Computed values

SiO2 (Ibam) by DFT-r2SCAN → volume per atom 12.9 Å3/atom; vs experiment: SiO2 (P3221): volume 12.54 Å³/atom (diffraction)
TaCo2Al3 (P4/mmm) by DFT-PBEsol → formation enthalpy -0.49 eV per atom
Nb5Rh4Ir (P4/mmm) by DFT-r2SCAN → plasma frequency 7.02 eV, Fermi velocity vF (rms) 6.16 ×10⁵ m/s, resistivity–mean free path product (ρλ) 6.46 ×10⁻¹⁶ Ω m², ωp,min 6.53 eV, maximum plasma energy ħω_p 7.26 eV, ρλ along the most favorable axis 5.91 ×10⁻¹⁶ Ω m²
C12H15ClN4O7 (P-1) by r2SCAN+rVV10 → distance to the convex hull 197 meV atom⁻¹, E_coh per atom 4.79 eV per atom, calculated density 1.67 g cm⁻³
manganese gallium selenide (I-4) by DFT-r2SCAN → distance to the convex hull 0.0 meV atom⁻¹, E_coh per atom 3.51 eV per atom, calculated density 4.81 g cm⁻³
BaMgZn4 (P6/mmm), spin-orbit: if heavy by r2SCAN with the coupling to phonons → r2SCAN electronic specific heat coefficient γ, including any spin-orbit correction 8.73 mJ/(mol K²)
Fe2CoSi (P4mm) by DFT-r2SCAN → imaginary part of the interband dielectric function at 3 eV 19, imaginary part of the interband dielectric function at 5 eV 7.7
Pnma GeSe(100) on P21/c La2SiO5(100) by r2SCAN+rVV10 → work of interfacial separation 0.649 J m⁻², minimum distance across the interface d_min 1.92 Å, interface dipole barrier 1.71 eV
Cu3Zn2 (Fdd2) by DFT-r2SCAN → (ρλ)_max (worst transport axis) 11.7 ×10⁻¹⁶ Ω m²
Zr3PdN (Cmcm) by DFT-r2SCAN → real part of the dielectric function at 633 nm -0.94, imaginary part of the dielectric function at 633 nm 21
barite-type barium chromate, (1 0 0) surface, 13.5-Å-thick slab by rev-vdW-DF2 → CBM depth below vacuum 3.24 eV
Fe7Co2 (P-3m1), (10-10) surface, 10.3-Å-thick slab by DFT-r2SCAN → work function Φ 4.24 eV
EuY(BO3)2 (R-3) by DFT-r2SCAN → volume per atom 12.3 Å3/atom
polar orthorhombic zirconium dioxide, Ni_{i} by DD-RSH-CAM → (4+/3+) CTL above the VBM 0.34 eV, (4+/3+) CTL below the CBM 6.10 eV, (3+/2+) CTL above the VBM 0.58 eV, (3+/2+) CTL below the CBM 5.87 eV, (2+/+) CTL above the VBM 4.65 eV, (2+/+) CTL below the CBM 1.79 eV
BaTiN2 (P4/nmm) by HSE06 + spin-orbit coupling → intrinsic a-axis conductivity per unit relaxation time (σa/τ) at T = 900 K 0.00061 ×10¹⁸ per Ω m s
CsKS (P42/mmc) by DFT-PBEsol → volume per atom 38.3 Å3/atom
PuP2IO8 (C2/m) by DFT-r2SCAN → magnetic moment 0.00 μB/atom
Ca2MoO5 (C2) by DFT-r2SCAN → compression modulus 80 GPa
K2CdZn2Te4 (C2/m) by r2SCAN+rVV10 → volume per atom 31.0 Å3/atom
Sc4Zn3Si (R-3m) by DFT-r2SCAN → CIE 1976 lightness 77, CIE a* 0.00, CIELAB b* 2, metric chroma C*ab 2
Tb2Ti2O5S2 (I4/mmm), H_{i} by DFT-HSE06 (remark: 4f levels left out) → (+/0) CTL above the VBM 1.89 eV, (+/0) CTL below the CBM 0.00 eV
monolayer BiOBr stacked on monolayer PtSTe by HSE06 with r2SCAN's spin-orbit shift → theoretical energy gap of PtSTe 1.23 eV, theoretical energy gap of BiOBr 3.08 eV
double perovskite Sr2AlTaO6 (Fm-3m), at 2 GPa by DFT-HSE06 → volume per atom 11.7 Å3/atom
AlGe (Cm) by DFT-r2SCAN → DOS at EF 0.22 per eV per atom